Computed values

At the r²SCAN+SOC level, Mn3CrSe6 [R-3] shows a spin part of the magnetisation of 0.83 T.
At the r²SCAN level, CaCoZn3 [Cmcm] shows a Vzz(Ca) of -2.53 ×10²¹ V/m², a calcium electric field gradient (EFG) asymmetry parameter of 0.11, an unsigned quadrupole coupling constant (QCC) of Ca of 2.49 MHz, a max. NQR freq. (Ca) of 0.533 MHz, a Vzz(Co) of 1.12 ×10²¹ V/m² and a cobalt electric field gradient (EFG) asymmetry parameter of 0.92.
At the HSE level, NbPdSi [I4mm] shows a computed bandgap of 0.00 eV.
At the r²SCAN level, InAlS3 [P61] shows a minimum Al–S interatomic distance of 2.24 Å and a minimum In–S interatomic distance of 2.50 Å.
According to r²SCAN+rVV10, Sr2YPaP4 [P2/m] has an energy above hull (E_hull) of 8 meV atom⁻¹, a cohesive energy Ec of 5.21 eV/atom, a ρ of 5.01 g/cm³ and a formation energy with SOC of -1.555 eV/atom.
At the r²SCAN level, CaTi4N6 [Cmcm] shows an energy above hull (E_hull) of 0.0 meV atom⁻¹, a cohesive energy Ec of 6.19 eV/atom and a ρ of 4.49 g/cm³.
At the PBE+U level, pseudo-hollandite TlCr5Se8 shows a computed smallest valence-to-conduction band separation at the same k-point of 0.26 eV.
According to HSE, Sr2TaNbO7 [Cm] has a computed bandgap of 5.77 eV.
At the a dielectric-dependent hybrid+SOC level, the junction between SrSn0.25Ti0.75O3 and NaTa0.75Sb0.25O3 (substrate: SrSn0.25Ti0.75O3(001)) (remark: this method failed a lab check: barrier for electrons) shows a conduction band offset Ec(NaTa0.75Sb0.25O3) − Ec(SrSn0.25Ti0.75O3) of 0.227 eV.
At the r²SCAN level, rock-salt MgSe (-3% uniaxial strain along [111], other dimensions held) (remark: without LO-TO splitting) shows a highest phonon wavenumber at q = 0 (without LO–TO splitting) of 202 cm^-1.
At the r²SCAN+rVV10 level, Tl2TcCl6 [P-3m1] shows a Tc spin moment magnitude (with SOC) of 2.01 μ_B.
At the r²SCAN+rVV10 level, C30H22F10N2O4 [P-1] shows an E_form of -0.44 eV/atom.
According to r²SCAN+rVV10, C14H20Br3IN2 [C2/c] has a Vzz(N) of 2.25 ×10²¹ V/m², a nitrogen electric field gradient (EFG) asymmetry parameter of 0.85, an unsigned quadrupole coupling constant (QCC) of N of 1.11 MHz, a max. NQR freq. (N) of 1.07 MHz, a Vzz(I) of 160 ×10²¹ V/m² and an iodine electric field gradient (EFG) asymmetry parameter of 0.01.
At the r²SCAN level, La2Ni3RuSb4 [P-4m2] shows a 5d-projected local density of states at the Fermi level per eV per lanthanum atom of 0.49, a 4f-projected local density of states at the Fermi level per eV per lanthanum atom of 0.093, a 3d-projected local density of states at the Fermi level per eV per nickel atom of 0.37, a 4d-projected local density of states at the Fermi level per eV per ruthenium atom of 0.80, a 5s-projected local density of states at the Fermi level per eV per antimony atom of 0.047 and a 5p-projected local density of states at the Fermi level per eV per antimony atom of 0.25.
At the r²SCAN+rVV10 with HSE06 band edges level, As(S) in PtS2 [R-3m] shows an acceptor ionization energy (0/−) of 0.86 eV and a (0/−) acceptor level below the conduction band of 0.90 eV.
According to r²SCAN, HfNiIr2 [P4/mmm] has a volume-normalized absorption cross section of a small nanosphere in water (400–700 nm) of 9.2 μm²/μm³ and a volume-normalized absorption cross section of a small nanosphere in water (700–1350 nm) of 4.4 μm²/μm³.
According to r²SCAN, ScHf5Fe4 [P4/mmm] has an average Bader volume of Sc of 15.3 Å3, an average Bader volume of Hf of 17.1 Å3 and an average Bader volume of Fe of 17.6 Å3.
According to r²SCAN, TaCu3Zn2 [P4/mmm] has an average Bader volume of Ta of 15.2 Å3, an average Bader volume of Cu of 13.2 Å3 and an average Bader volume of Zn of 12.3 Å3.
According to r²SCAN, Bi3SbS2Te4 [R3m] (remark: doubtful: it includes the strain energy of another functional's geometry) has an E_form of -0.26 eV/atom.
At the r²SCAN+rVV10 level, Ru(0001) bonded to ZrO2(−111) (baddeleyite structure) (remark: this method failed a lab check: a work of adhesion's change between two substrates) shows a reversible work per unit area to separate the interface into two free surfaces of 1.57 J/m², a work of adhesion (lesser of the work of separation and twice the metal surface energy) of 1.57 J/m² and a contact angle θ of 121 °.
According to r²SCAN, Ag2CuPS4 [I-4] has a shear modulus of 13.7 GPa, a Young modulus of 38.6 GPa, a Poisson ratio of 0.40, a ρ of 4.57 g/cm³, an inverse volume compressibility of 66.1 GPa and a universal anisotropic index of 0.43.
At the GGA-PBEsol level, Sr4Pd5P5 [Cmcm] shows a superconducting gap parameter Δ of 0.018 meV, a London magnetic penetration depth of 72 nm, a superconducting coherence length of 4100 nm, an electronic specific heat coefficient γ including electron-phonon enhancement of 15 mJ/(K² mol of formula units), a spin-summed density of states at the Fermi energy of 0.33 per eV per atom and a free-carrier plasma frequency of 3.2 eV.
At the r²SCAN level, CuAu12Zn7 [R-3] shows a N(EF) with SOC of 0.25 per eV per atom.
According to LDA, Co [Pm-3n] has an atomic volume of 10.2 A^3/atom. Experiment gives Co (Fm-3m) a volume of 11.13 Å³/atom (diffraction).
According to r²SCAN, RhSe2 [Pnnm] has a (ρλ)_max (worst transport axis) of 13.4 ×10⁻¹⁶ Ω m².
At the r²SCAN level, SrMnRuGe2 [I-4m2] shows a Mn 3d electron count per atom (filled states) of 5.6, a normalized first moment of the occupied Mn 3d projected density of states about EF of -2.86 eV, a Ru 4d electron count per atom (filled states) of 7.5, a normalized first moment of the occupied Ru 4d projected density of states about EF of -2.21 eV, a Ge 4s electron count per atom (filled states) of 1.5 and a normalized first moment of the occupied Ge 4s projected density of states about EF of -8.85 eV.
According to r²SCAN, Hf2Co5ZnB2 [P4/mbm] has a 5d-projected local density of states at the Fermi level per eV per hafnium atom of 0.13, a 3d-projected local density of states at the Fermi level per eV per cobalt atom of 0.29, a 3d-projected local density of states at the Fermi level per eV per zinc atom of 0.015 and a 2p-projected local density of states at the Fermi level per eV per boron atom of 0.086.
At the r²SCAN level, LaYbO3 [Pnma] shows a bulk elastic modulus of 151 GPa.
At the r²SCAN+rVV10 level, the (110) surface of HgIn4Te3 [P-43m] shows a surface energy γ of 0.32 J/m².
According to r²SCAN, Sc4Ru2ZnGa [R-3m] (remark: metallic, and in good metals electrons carry most of the heat) has a bulk-to-shear modulus ratio of 2.60, a longitudinal wave speed cL of 5.40 km/s, a transverse speed of sound of 2.72 km/s, a Debye sound velocity vD of 3.05 km/s, a characteristic Debye temperature Θ of 351 K and a minimum lattice contribution to the thermal conductivity of 0.90 W/m·K.
At the PBEsol+SOC level, MgPt5As [P4/mmm] shows a ħω_max of 36 meV.
According to HSE06+SOC, holes in CeHf3O8 [P-1] has a thermopower S with 1e+18 carriers/cm³ at 600 K of 775 μV K⁻¹, a thermopower S with 1e+19 carriers/cm³ at 600 K of 577 μV K⁻¹, a thermopower S with 1e+20 carriers/cm³ at 600 K of 379 μV K⁻¹ and a thermopower S with 1e+21 carriers/cm³ at 600 K of 186 μV K⁻¹.